Simulation summary

rhombohedral Al3Se [R-3m] by r²SCAN -> volumetric mass density 3.46 g cm⁻³, signed distance to the hull of all other phases (positive above) 358 meV per atom, cohesive energy (E_coh) 3.39 eV atom⁻¹, N(EF) 0.28 per eV per atom
melt-quenched amorphous Ge0.4Te0.39S0.21 by r2SCAN+rVV10 (remark: a learned potential made the glass) -> gravimetric density 4.739 g cm⁻³, elastic modulus 25.338 GPa, mean coordination number 2.810, mean nearest-neighbour bond distance 2.527 Å, energy of formation from the elements -0.045 eV atom⁻¹
monoclinic Zr2Fe7 [C2/m] by r²SCAN -> volumetric mass density 7.55 g cm⁻³
melt-quenched amorphous In0.88Si0.06Zn0.06Ox by r2SCAN+rVV10 (remark: a learned potential made the glass) -> specific mass 6.58 g cm⁻³
tetragonal La2Ni4GeSb3 [P4mm] by r²SCAN -> volumetric mass density 8.10 g cm⁻³, signed distance to the hull of all other phases (positive above) 72 meV per atom, cohesive energy (E_coh) 4.49 eV atom⁻¹, N(EF) 0.57 per eV per atom
amorphous Fe59B24Ni17 by r²SCAN (remark: a learned potential made the glass) -> gravimetric density 7.478 g cm⁻³, mean coordination number 11.99, mean nearest-neighbour bond distance 2.423 Å, energy of formation from the elements -0.015 eV atom⁻¹
antiperovskite La3InO [Pm-3m] by r²SCAN -> volumetric mass density 6.925 g cm⁻³, average nearest-neighbor distance 2.752 Å, unit cell dimension a 5.082 Å, mean distance d_avg of the 12 nearest atoms from the In site 3.594 Å; vs measured: a = 5.072 Å (X-ray powder diffraction)
monoclinic InSbTe3 [P21/m] by r2SCAN+rVV10 -> volumetric mass density 6.36 g cm⁻³, signed distance to the hull of all other phases (positive above) 16 meV per atom, cohesive energy (E_coh) 2.85 eV atom⁻¹, N(EF) 0.08 per eV per atom
tetragonal Ag2InGaSe4 [I-4] by r2SCAN+rVV10 -> volumetric mass density 5.70 g cm⁻³, signed distance to the hull of all other phases (positive above) 1 meV per atom, cohesive energy (E_coh) 3.35 eV atom⁻¹
Cs3FI2 [P-3m1] by HSE06 -> volumetric mass density 3.982 g cm⁻³, average nearest-neighbor distance 3.530 Å, unit cell dimension a 4.998 Å, lattice parameter c 12.95 Å, mean distance d_avg of the 6 nearest atoms from the I site 3.808 Å
triclinic MgRu [P1] by r²SCAN -> volumetric mass density 6.53 g cm⁻³, signed distance to the hull of all other phases (positive above) 51 meV per atom, cohesive energy (E_coh) 4.07 eV atom⁻¹, N(EF) 0.47 per eV per atom
orthorhombic La3Co2Ga2 [Immm] by r²SCAN -> volumetric mass density 6.64 g cm⁻³
monoclinic LaBiPtO5 [Cc], nonmagnetic calculation by r2SCAN+rVV10 -> volumetric mass density 9.14 g cm⁻³, cohesive energy (E_coh) 5.23 eV atom⁻¹
tetragonal RbLa2Ti2NbO10 [P4mm] by r²SCAN -> volumetric mass density 5.21 g cm⁻³, signed distance to the hull of all other phases (positive above) 18 meV per atom, cohesive energy (E_coh) 6.64 eV atom⁻¹
a-Fe0.69B0.18Al0.08Hf0.05 by r²SCAN (remark: a learned potential made the glass) -> specific mass 7.57 g cm⁻³
trigonal KAg3HgC6N6 [P312] by HSE06 -> volumetric mass density 3.218 g cm⁻³, average nearest-neighbor distance 1.496 Å, unit cell dimension a 7.172 Å, lattice parameter c 8.334 Å, mean distance d_avg of the 6 nearest atoms from the Hg site 2.395 Å
brannerite-type MgV2O6 by r2SCAN+U -> volumetric mass density 3.66 g cm⁻³, signed distance to the hull of all other phases (positive above) 12 meV per atom
cubic NaPb7 [Fm-3m] by r²SCAN -> volumetric mass density 10.09 g cm⁻³, signed distance to the hull of all other phases (positive above) 0 meV per atom, cohesive energy (E_coh) 2.68 eV atom⁻¹, N(EF) 0.43 per eV per atom
tetragonal SrNbWTe5 [P4/nbm] by r²SCAN -> volumetric mass density 6.97 g cm⁻³, signed distance to the hull of all other phases (positive above) 320 meV per atom, cohesive energy (E_coh) 3.88 eV atom⁻¹, N(EF) 0.43 per eV per atom
amorphous As41Ge14Se45 by a learned potential -> specific mass 4.275 g cm⁻³, number of atoms per unit volume 33.689 atoms/nm³, mean coordination number 2.707
melt-quenched amorphous Se0.57As0.43 by r2SCAN+rVV10 (remark: a learned potential made the glass) -> specific mass 4.44 g cm⁻³
ZrSnSi2Se6 [P-31c] by r2SCAN+rVV10 -> volumetric mass density 4.69 g cm⁻³, signed distance to the hull of all other phases (positive above) 32 meV per atom, cohesive energy (E_coh) 4.29 eV atom⁻¹
monoclinic Sc2SeS2 [C2/m] by r2SCAN+rVV10 -> volumetric mass density 3.53 g cm⁻³, signed distance to the hull of all other phases (positive above) 4 meV per atom, cohesive energy (E_coh) 5.59 eV atom⁻¹
tetragonal Sr2NiO4 [I4/mmm] by r2SCAN+U -> volumetric mass density 5.48 g cm⁻³, signed distance to the hull of all other phases (positive above) 34 meV per atom, N(EF) 0.65 per eV per atom
monoclinic Mg2ZrO3 [P21/m] by r²SCAN -> volumetric mass density 4.88 g cm⁻³, signed distance to the hull of all other phases (positive above) 47 meV per atom, cohesive energy (E_coh) 5.84 eV atom⁻¹, N(EF) 0.07 per eV per atom
cubic HfCo4Cu [F-43m] by r²SCAN -> volumetric mass density 10.5 g cm⁻³
hexagonal TiWAs2 [P-6m2] by PBEsol -> volumetric mass density 9.88 g cm⁻³, signed distance to the hull of all other phases (positive above) 40 meV per atom, N(EF) 0.15 per eV per atom
orthorhombic Ba2La2GeS3 [Pmma] by PBEsol -> volumetric mass density 5.13 g cm⁻³, signed distance to the hull of all other phases (positive above) 69 meV per atom, N(EF) 0.19 per eV per atom
K2ZnZrSe3S [Cm] by r2SCAN+rVV10 -> volumetric mass density 4.12 g cm⁻³, signed distance to the hull of all other phases (positive above) 17 meV per atom, cohesive energy (E_coh) 4.01 eV atom⁻¹
rhombohedral BaSr3Ca3 [R-3] by r²SCAN -> volumetric mass density 2.37 g cm⁻³
melt-quenched amorphous Si0.73Ca0.16Al0.11Ox by r2SCAN+rVV10 (remark: a learned potential made the glass) -> specific mass 2.41 g cm⁻³
rhombohedral SnAs2S6 [R3] by r2SCAN+rVV10 -> volumetric mass density 3.52 g cm⁻³, signed distance to the hull of all other phases (positive above) 130 meV per atom, cohesive energy (E_coh) 3.26 eV atom⁻¹